Simulation summary

[DFT-r2SCAN] Pt4CuZn3 (I4/mmm), -1.5% biaxial strain in the (110) plane: density of states within about 0.2 eV of the Fermi energy = 0.254 states/eV per atom, E_strain = 6.342 meV/atom, average in-plane stress (σxx + σyy)/2 (tensile > 0) = -4.881 GPa
[DFT-r2SCAN] ZrTi2Zn (P4/mmm): ħω_p = 2.28 eV, Fermi-surface rms average of vF = 2.33 ×10⁵ m/s, ρ0 × λ = 24.6 ×10⁻¹⁶ Ω m², minimum unscreened plasma frequency = 2.25 eV, largest principal value of ωp = 2.35 eV, product of bulk resistivity and mean free path (ρ0λ) along the optimal axis = 24.0 ×10⁻¹⁶ Ω m²
[r²SCAN+rVV10] P63/mmc Re(10-10) on Fm-3m HfN(100): work of separation = 3.39 J m⁻², minimum interfacial distance = 2.19 Å, contact potential difference V_CPD = 2.64 eV
[r²SCAN+D3(BJ)] C6H8N2O2 (P21/c) (remark: doubtful): a-axis lattice constant = 3.969 Å; vs experimental value: a = 3.997, b = 8.918, c = 8.925 Å (single crystal, 173 K, single-crystal X-ray diffraction, on the paper's own axes)
[r²SCAN+U] Rb3Ag2CrF9 (P-3m1): net magnetization = 0.3 Bohr magnetons per atom
[r²SCAN + SOC] V6MnIn (Pm-3): orbital magnetic moment of vanadium with spins along the a axis = -0.008 μ_B
[DFT-r2SCAN] Na3IrO4 (Cmmm): iridium 5d occupation number per atom = 6.4, DOS-weighted average of E − E_VBM over occupied Ir 5d states = -4.00 eV, oxygen 2p occupation number per atom = 5.0, DOS-weighted average of E − E_VBM over occupied O 2p states = -3.27 eV
[DFT-r2SCAN] TaMnRhGa (F-43m): electron DOS effective mass = 2.9 m_e, Nc at 300 K = 1.2e+20 cm⁻³, ΔE to next CB = 0.05 eV, hole effective mass = 0.41 m_e, mdh* = 0.81 m_e, hole effective density of states (Nv) at 300 K = 1.8e+19 cm⁻³
[r²SCAN + SOC] Ag2BeGeSe4 (I-4), p-type conduction (remark: The undoped crystal's own electrons and holes change the coefficient by 10 μV/K or more up to 10¹⁸ per cm³ at 900 K, and the second set's often at heavier doping and lower temperature too. Those values hang on the gap, and on giving electrons and holes the same relaxation time. r2SCAN usually makes a gap too narrow. HSE06 gives these bands a gap of 1.63 eV): Seebeck coefficient S at T = 300 K and doping concentration 1e+18 cm⁻³ = 479 uV/K, Seebeck coefficient S at T = 300 K and doping concentration 1e+19 cm⁻³ = 292 uV/K, Seebeck coefficient S at T = 300 K and doping concentration 1e+20 cm⁻³ = 163 uV/K, Seebeck coefficient S at T = 300 K and doping concentration 1e+21 cm⁻³ = 98 uV/K
[DFT-HSE06] BN (F-43m), Mg(B) center (remark: shallow levels aren't counted): highest charge state in which the defect is stable = 1 e, q_min (most negative stable charge) = -1 e
[r²SCAN+U] Sr8CaCu4Re3O24 (Pm-3m): Re-site field-gradient asymmetry parameter = 0.00, absolute value of the nuclear quadrupole coupling constant of rhenium = 1013 MHz, highest zero-field quadrupole resonance frequency of the Re nuclei = 304 MHz
[DFT-r2SCAN] Y2Ag4Zn3 (Fmmm): volume per atom = 19 Å³/atom
[DFT-r2SCAN] Ba2AgSn6 (P-3m1): K0 = 39 GPa
[r²SCAN with HSE06 band edges] double perovskite Sr2MgMoO6 (I4/m), V(O) center, site 4e at 0 0 0.26 (remark: further charges may be stable): charge-state transition level (+2/+1) referenced to the VBM = 2.61 eV, charge-state transition level (+2/+1) under the CBM = 0.93 eV
[r²SCAN+rVV10] CsHgGa2I8 (P-3): effective mass of conduction electrons within the a–b plane = 0.76 m_e, me* along c = 0.33 m_e
[r²SCAN+rVV10 shifted to the HSE06 gap] C5H3CoN8NaO2 (C2/c): refractive index n (λ → ∞) = 1.82, electronic contribution to the dielectric constant = 3.30, index of refraction n for 589 nm light = 1.87, Δn(λ → ∞) = 0.407, birefringence at 589 nm = 0.445, Abbe number = 18
[SevenNet-0 (machine-learned potential)] Ru2CoNiAl4 (Immm): K0 = 175 GPa
[DFT-r2SCAN] TaNb6Ga (Pm-3): K0 = 177 GPa
[r²SCAN + SOC] C9H12O8Zn (P-1): spin-splitting energy ΔE (VB) = 0.00 meV, spin-splitting coefficient αVB = 0.00 eV Å, conduction band spin-splitting energy = 0.00 meV, SOC-induced spin-splitting parameter α (conduction band) = 0.00 eV Å
[DFT-r2SCAN] Nd(SH)2Cl (P21/m) (remark: 4f levels left out): theoretical min. direct gap = 2.96 eV
[r²SCAN with HSE06 band edges] Ca3Ga2P4 (C2/c), P(i) center, in the growth that favours it most (remark: further charges may be stable): charge-state +1 formation energy (EF at the VB maximum) = 1.27 eV, charge-state 0 formation energy (EF at the VB maximum) = 1.74 eV, charge-state -1 formation energy (EF at the VB maximum) = 2.21 eV
[evGW@r²SCAN] In3Al2Ga2SbAs6 (Cm): theoretical Eg = 1.0 eV
[DFT-r2SCAN] Pb18PtZr5Ti12O54 (Pm): volume per atom = 13 Å³/atom
[DFT-r2SCAN] PdAg4Au3 (C2/m): total DOS at the Fermi energy calculated with SOC = 0.30 per eV per atom
[DFT-r2SCAN] CeZr4S8 (R-3m): net magnetization = 0.0 Bohr magnetons per atom
[vdW-DF3-opt2] Ta2V2WMo (P4mm): volume per atom = 15 Å³/atom
[r²SCAN + SOC] C20H8O6 (I41md): spin-splitting energy ΔE (VB) = 0.00 meV, conduction band spin-splitting energy = 1 meV
[DFT-r2SCAN] Y2GaSi2 (C2/m): silicon 3p occupation number per atom = 2.9, Si 3p-band center vs. EF (occupied states) = -3.39 eV
[PET-OMat-S (machine-learned potential)] HfCoIn5 (P4/mmm): Hill shear modulus = 29.14 GPa, Hill Young's modulus EH = 77.61 GPa, C11 = 118.5 GPa, C12 = 40.31 GPa, C13 = 66.62 GPa, C33 = 109.5 GPa
[DFT-r2SCAN] Mg2HfCo9 (R-3m): DOS(EF) = 0.89 per eV per atom
[r²SCAN+rVV10] ordered Cs0.5Rb0.5BBr4 (P-3): hole effective mass in the ab plane = 5.3 m_e, effective mass of holes in the c direction = 14 m_e
[r²SCAN+D3(BJ)] LiIrTe2 (R-3m) (remark: doubtful): static relative permittivity = 35